First-principles data

r2SCAN with HSE06 band edges predicts that Sc_{Si} in orthorhombic Si₂ON₂ (Cmc2₁) (remark: further charges may be stable) has an unpaired electron count at charge 0 of 1 and an unpaired electron count at charge -1 of 0.00. hybrid DFT (HSE06) gives inverse spinel Al₅LiO₈ a calculated band-gap energy of 7.5 eV. r2SCAN, Reuss's bound at 300 K gives thenardite-type Cd₂SiO₄ a bulk modulus B of 116 GPa. In experiments on it, the bulk modulus is 119.2 GPa (single crystal, 298 K, single-crystal X-ray diffraction in a diamond-anvil cell to 9.51 GPa). r2SCAN+U gives trigonal Al₂FeF₉ (P3̄m1) an energy above hull (E_hull) of 25 meV atom⁻¹ and a calculated density of 3.10 g/cm^3. r2SCAN+rVV10 predicts that orthorhombic PuBaS₃ (Pnma) has an effective density of states in the valence band at 300 K of 3.3e+19 per cm³, an E(VB) − E(VB−1) in the spin channel of the valence-band maximum of 0.00 eV and an E_VBM − E_VBM(opposite spin) of 0.64 eV. PET-OMAD-S (machine-learned potential) predicts that Na2CdSe2 (P3m1) has a bulk modulus B of 28 GPa. r2SCAN+rVV10 predicts that monoclinic Bi₄Mg₂ThBa₂ (C2/m) has a bismuth 6s band centre (filled states only, valence band top at zero) of -10.58 eV, a Bi 6p orbital occupancy per atom of 4.5 and a bismuth 6p band centre (filled states only, valence band top at zero) of -2.07 eV. DFT (r2SCAN) gives orthorhombic V₂ZnS₄ (Ima2) a u_rms(Zn) along a at 298 K of 0.088 Å, an rms displacement of Zn along the b axis at 298 K of 0.091 Å, a r.m.s. amplitude of thermal vibration of Zn along the c-axis at T = 298 K of 0.088 Å, a u_rms(V) along a at 298 K of 0.077 Å, an rms displacement of V along the b axis at 298 K of 0.079 Å and a r.m.s. amplitude of thermal vibration of V along the c-axis at T = 298 K of 0.075 Å.